First-principles data

Crystal, Space group, Functional, Result, experimental value
digallium pentatelluride (Ga2Te5), "Cmc21, no. 36", HSE, theoretical minimum vertical gap between the valence and conduction bands 1.34 eV; theoretical electronic band gap E_g with SOC included 1.15 eV, "Ga2Te5 (I4/m): smallest direct gap = 1.36 eV (film, optical absorption corrected for scattering)"
Ag2GeIn2O6, "C2/m, no. 12", HSE, theoretical minimum vertical gap between the valence and conduction bands 2.06 eV; theoretical electronic band gap E_g with SOC included 1.93 eV, -
Cs2HgCdBr6, Fm-3m, r²SCAN, theoretical minimum vertical gap between the valence and conduction bands 0.17 eV, -
Cs3CmSb2O6, "P-3m1, no. 164", HSE, theoretical minimum vertical gap between the valence and conduction bands 3.72 eV; theoretical electronic band gap E_g with SOC included 3.30 eV, -